Simulation summary

CaSn(H2PO2)6 (space group R-3) by r2SCAN+rVV10 => isochoric heat capacity (50 K) 102 J/(mol K), isochoric heat capacity (100 K) 208 J/(mol K), isochoric heat capacity (200 K) 326 J/(mol K), isochoric heat capacity (298 K) 410 J/(mol K), isochoric heat capacity (600 K) 582 J/(mol K), isochoric heat capacity (1000 K) 682 J/(mol K)
Y2Cu3Si (space group Pmm2) by r2SCAN meta-GGA => energy above hull 47 meV/atom, cohesive energy 4.54 eV/atom, states at Fermi level 0.58 per eV per atom, unenhanced Sommerfeld coefficient 8.16 mJ/(mol K²), density 5.97 g/cm³
Ni2Pt3Ag (space group P-3m1) by r2SCAN meta-GGA => energy above hull 23 meV/atom, cohesive energy 4.96 eV/atom, states at Fermi level 0.62 per eV per atom, unenhanced Sommerfeld coefficient 8.76 mJ/(mol K²), density 15.66 g/cm³, formation energy with spin-orbit coupling -0.080 eV/atom
CaCo6Ga6 (space group Immm) by r2SCAN meta-GGA => energy above hull 12 meV/atom, cohesive energy 3.89 eV/atom, states at Fermi level 0.42 per eV per atom, unenhanced Sommerfeld coefficient 12.9 mJ/(mol K²), density 7.50 g/cm³
Pt2NiCu5 (space group R3m) by PBEsol+DMFT => electronic heat capacity coefficient γ 16.040 mJ/(mol K²)
Ca8CuN2 (space group C2/m) by r2SCAN meta-GGA => energy above hull 100 meV/atom, cohesive energy 3.15 eV/atom, states at Fermi level 0.49 per eV per atom, unenhanced Sommerfeld coefficient 12.8 mJ/(mol K²), density 2.22 g/cm³
Sr6PdZn5 (space group Cmmm) by r2SCAN meta-GGA => energy above hull 78 meV/atom, cohesive energy 2.06 eV/atom, states at Fermi level 0.73 per eV per atom, unenhanced Sommerfeld coefficient 20.8 mJ/(mol K²), density 4.65 g/cm³
ZrNi4Zn (space group F-43m) by r2SCAN meta-GGA => vibrational entropy (50 K) 13.8 J/(mol K), vibrational entropy (100 K) 55.8 J/(mol K), vibrational entropy (200 K) 132.0 J/(mol K), vibrational entropy (298 K) 185.4 J/(mol K), vibrational entropy (600 K) 285.6 J/(mol K), vibrational entropy (1000 K) 361.2 J/(mol K)
LaNiGe3 (space group I4mm), (100) surface, 8.7 Å film by PBEsol+DMFT => electronic heat capacity coefficient γ 3.580 mJ/(mol K²)
Sr4N2Se (space group Cmcm) by r2SCAN meta-GGA => vibrational entropy (50 K) 30.1 J/(mol K), vibrational entropy (100 K) 88.9 J/(mol K), vibrational entropy (200 K) 180.6 J/(mol K), vibrational entropy (298 K) 243.6 J/(mol K), vibrational entropy (600 K) 361.2 J/(mol K), vibrational entropy (1000 K) 449.4 J/(mol K)
BaPdIn (space group Pbcm) by r2SCAN meta-GGA => energy above hull 37 meV/atom, cohesive energy 3.50 eV/atom, states at Fermi level 0.52 per eV per atom, unenhanced Sommerfeld coefficient 3.69 mJ/(mol K²), density 7.12 g/cm³
Pt2AsTe (space group P-6m2) by r2SCAN meta-GGA => energy above hull 232 meV/atom, cohesive energy 4.31 eV/atom, states at Fermi level 0.61 per eV per atom, unenhanced Sommerfeld coefficient 5.72 mJ/(mol K²), density 12.35 g/cm³, formation energy with spin-orbit coupling -0.147 eV/atom
KCe2Te6 (space group Amm2) by r2SCAN+rVV10 => energy above hull 56 meV/atom, cohesive energy 3.95 eV/atom, states at Fermi level 0.47 per eV per atom, unenhanced Sommerfeld coefficient 9.99 mJ/(mol K²), density 5.74 g/cm³, formation energy with spin-orbit coupling -1.217 eV/atom
EuCu4Al8 (space group I4/mmm) by r2SCAN meta-GGA => energy above hull 0.0 meV/atom, cohesive energy 3.90 eV/atom, states at Fermi level 0.22 per eV per atom, unenhanced Sommerfeld coefficient 6.9 mJ/(mol K²), density 5.23 g/cm³
TaMoMn4 (space group F-43m) by r2SCAN meta-GGA => energy above hull 110 meV/atom, cohesive energy 4.38 eV/atom, states at Fermi level 1.03 per eV per atom, unenhanced Sommerfeld coefficient 14.58 mJ/(mol K²), density 9.77 g/cm³, formation energy with spin-orbit coupling 0.036 eV/atom
MgTi2O2(PO4)2 (space group P21/c) by r2SCAN meta-GGA => vibrational entropy (50 K) 8 J/(mol K), vibrational entropy (100 K) 42 J/(mol K), vibrational entropy (200 K) 134 J/(mol K), vibrational entropy (298 K) 220 J/(mol K), vibrational entropy (600 K) 422 J/(mol K), vibrational entropy (1000 K) 596 J/(mol K)
ScVAl (space group Imma) by r2SCAN meta-GGA => energy above hull 20 meV/atom, cohesive energy 4.43 eV/atom, states at Fermi level 0.76 per eV per atom, unenhanced Sommerfeld coefficient 5.37 mJ/(mol K²), density 3.75 g/cm³
Al5P2As3 (space group I-4m2) by PET-OMAD-S (machine-learned potential) => lowest optical phonon at the zone centre (negative if imaginary) 72.15 cm⁻¹, mean linear thermal expansion coefficient at 300 K 2.643 10⁻⁶/K, mean Grüneisen parameter at 300 K 0.355, heat capacity at constant pressure at 300 K 216.1 J/(mol K), entropy at 298.15 K 263.9 J/(mol K)
ZrSnO4 (space group Cmmm) by r2SCAN, quasi-harmonic to first order, at constant pressure, with the electrons' part, if any => heat capacity at constant pressure at 300 K by r2SCAN 114.6 J/(mol K)
ErFe2B2 (space group I4/mmm), (100) surface, 3.6 Å film by PBEsol+DMFT => electronic heat capacity coefficient γ 81.20 mJ/(mol K²)
cinnabar (HgS) by r2SCAN+rVV10 => static bulk modulus 25 GPa, bulk modulus at 0 K 24 GPa, bulk modulus at 300 K 22 GPa, heat capacity at constant pressure at 300 K 47.2 J/(mol K), specific heat at 300 K 0.203 J/(g K); vs experiment: bulk modulus = 19.4 GPa (cinnabar, powder, compressibility data), heat capacity = 48 J/(mol K) (α)
Y5Fe2Bi (space group I4/mcm) by r2SCAN meta-GGA => energy above hull 64 meV/atom, cohesive energy 4.27 eV/atom, states at Fermi level 0.42 per eV per atom, unenhanced Sommerfeld coefficient 7.92 mJ/(mol K²), density 5.99 g/cm³, formation energy with spin-orbit coupling -0.231 eV/atom
WNi2RhPt2 (space group Pmc21) by r2SCAN meta-GGA => energy above hull 80 meV/atom, cohesive energy 5.82 eV/atom, states at Fermi level 0.83 per eV per atom, unenhanced Sommerfeld coefficient 11.70 mJ/(mol K²), density 16.22 g/cm³, formation energy with spin-orbit coupling -0.129 eV/atom
CuAg3V4O12 (space group Immm), -1.5% biaxial strain in the (001) plane by PBEsol+DMFT => electronic heat capacity coefficient γ 46.24 mJ/(mol K²)
CrP2S6 (space group R3) by r2SCAN+rVV10 => isochoric heat capacity (50 K) 38.7 J/(mol K), isochoric heat capacity (100 K) 99.9 J/(mol K), isochoric heat capacity (200 K) 164.7 J/(mol K), isochoric heat capacity (298 K) 191.7 J/(mol K), isochoric heat capacity (600 K) 215.1 J/(mol K), isochoric heat capacity (1000 K) 220.5 J/(mol K)
MgPd3O6 (space group Cmmm), element: Mg by harmonic phonons in HSE06 (as a correction to r2SCAN's) => ratio of the lowest phonon gap's upper edge to its lower (1 if there is no gap) by HSE06 1, zero-point energy by HSE06 77.4 meV per atom, vibrational entropy at 298 K by HSE06 156 J/(mol K), harmonic heat capacity at 298 K by HSE06 177 J/(mol K), mean frequency of Mg's vibrations by HSE06 234 cm⁻¹, mean force constant of Mg by HSE06 90 N/m
Ti2Zn (space group Cmcm) by r2SCAN meta-GGA => energy above hull 31 meV/atom, cohesive energy 3.76 eV/atom, states at Fermi level 0.65 per eV per atom, unenhanced Sommerfeld coefficient 4.59 mJ/(mol K²), density 5.56 g/cm³
Ag2Zn4Al3 (space group P3m1) by r2SCAN meta-GGA => energy above hull 94 meV/atom, cohesive energy 2.43 eV/atom, states at Fermi level 0.28 per eV per atom, unenhanced Sommerfeld coefficient 6.03 mJ/(mol K²), density 6.51 g/cm³
IrF3 (space group R-3c) by DFT (PBEsol) => mean linear thermal expansion coefficient at 300 K 10.75 10⁻⁶/K, mean Grüneisen parameter at 300 K 0.745, heat capacity at constant pressure at 300 K 80.28 J/(mol K), entropy at 298.15 K 87.72 J/(mol K)
Ag3Cu3P2S8 (space group P1) by r2SCAN meta-GGA => vibrational entropy (50 K) 86 J/(mol K), vibrational entropy (100 K) 202 J/(mol K), vibrational entropy (200 K) 389 J/(mol K), vibrational entropy (298 K) 525 J/(mol K), vibrational entropy (600 K) 786 J/(mol K), vibrational entropy (1000 K) 986 J/(mol K)
TiRuRhAl (space group F-43m) by r2SCAN meta-GGA => vibrational entropy (50 K) 3.2 J/(mol K), vibrational entropy (100 K) 20.8 J/(mol K), vibrational entropy (200 K) 64.0 J/(mol K), vibrational entropy (298 K) 97.2 J/(mol K), vibrational entropy (600 K) 162.8 J/(mol K), vibrational entropy (1000 K) 212.8 J/(mol K)
Sr3Pd2Ga9 (space group Immm) by r2SCAN meta-GGA => energy above hull 64 meV/atom, cohesive energy 3.35 eV/atom, states at Fermi level 0.35 per eV per atom, unenhanced Sommerfeld coefficient 11.5 mJ/(mol K²), density 6.51 g/cm³